DFT results

We ran HSEsol on KZnSb (P-6m2) and found that its average volume per atom is 31.0 Å³ per atom. In the lab, KZnSb (P63/mmc) shows a volume of 31.24 Å³/atom (diffraction).
We ran r²SCAN+rVV10 on Cd2AlCl5 (P1) and found that its volumetric mass density is 3.37 g cm⁻³ and its cohesion energy is 3.03 eV per atom.
We ran DFT-r2SCAN on bismuth aluminum fluoride (BiAlF6) (Fm-3m) (remark: without LO-TO splitting) and found that its highest-frequency Γ mode without LO–TO splitting is 641 cm^-1.
When Ba4Mg3Ge20 (Pm-3n) is calculated with DFT-r2SCAN, the wavenumber of the softest optical phonon is 23 cm^-1, the maximum phonon frequency ω_max at the Gamma point (no NAC) is 300 cm^-1 and the Ba vibrational wavenumber (in phase with its own images) is 60 cm^-1.
When SnWO4 (C2/c) is calculated with r²SCAN+rVV10, the volumetric mass density is 7.10 g cm⁻³, the ΔE vs. competing phases is 87 meV per atom and the cohesion energy is 5.86 eV per atom.
We ran DFT-r2SCAN on the La-Tl compound La3Tl (Pm-3m) (remark: the magnetic order is undecided) and found that its largest site-resolved magnetic moment is 0.23 μ_B, its magnetisation μ_0M is 0.09 T, its Fermi-level spin polarization magnitude is 17 % and its energy gain of the FM state over the most stable alternative spin configuration is 3 meV per magnetic atom.
We ran SevenNet-l3i5+D3(BJ) (machine-learned potential) on a free-standing 2D crystal of BiSbSe3 (R3m) (1L) and found that its cleavage energy is 0.41 J/m².
When lutetium oxide fluoride (R-3m) is calculated with DFT-PBE, the average volume per atom is 12.8 Å³ per atom.
When ordered GaP0.5As0.25Sb0.25 (Amm2) (+3% [100] uniaxial strain, lateral dimensions fixed) is calculated with GFN1-xTB (tight binding), the total energy per atom referenced to zero strain is 7.104 meV per atom and the uniaxial stress σ (positive in tension) is 2.969 GPa.
We ran DFT-r2SCAN on beryllium tin fluoride (BeSnF4) (C222_1) (remark: without LO-TO splitting) and found that its highest-frequency Γ mode without LO–TO splitting is 899 cm^-1.
When B2 RuGa (Pm-3m) is calculated with DFT-r2SCAN, the elastic stiffness coefficient c44 is 123.8 GPa, the unscreened plasma energy averaged over polarisation directions is 7.584 eV, the direction-averaged ρλ is 5.853 10⁻¹⁶ Ω m², the ν_VRH is 0.300, the polycrystalline longitudinal elastic wave velocity v_l is 5.894 km/s and the aggregate shear-wave velocity V_S is 3.151 km/s.
When the Ho-Au compound Ho2Au5 (C2/m) is calculated with DFT-PBE, the shear modulus of elasticity is 27.8 GPa and the tensile modulus is 76 GPa.
When the Sr-Zn compound SrZn2 (P6/mmm) is calculated with DFT-PBEsol, the volumetric mass density is 5.02 g cm⁻³ and the N(E_F) is 0.74 per eV per atom.
We ran DFT-r2SCAN on forsterite (dimagnesium silicate) (Pnma) and found that its orientationally averaged effective hole mass (harmonic average) is 2.146 m0.
When Eu2NBr (R-3m) is calculated with DFT-r2SCAN (remark: the magnetic order is undecided), the largest site-resolved magnetic moment is 6.67 μ_B, the magnetisation μ_0M is 1.82 T, the Fermi-level spin polarization magnitude is 100 % and the energy gain of the FM state over the most stable alternative spin configuration is 1 meV per magnetic atom.
We ran DFT-PBE on shandite-type Ni3Sn2S2 (R-3m) (at p = 5 GPa) and found that its average volume per atom is 15.7 Å³ per atom. When Ni3Sn2S2 (R-3m) at ambient pressure is measured, the volume is 16.25 Å³/atom (diffraction).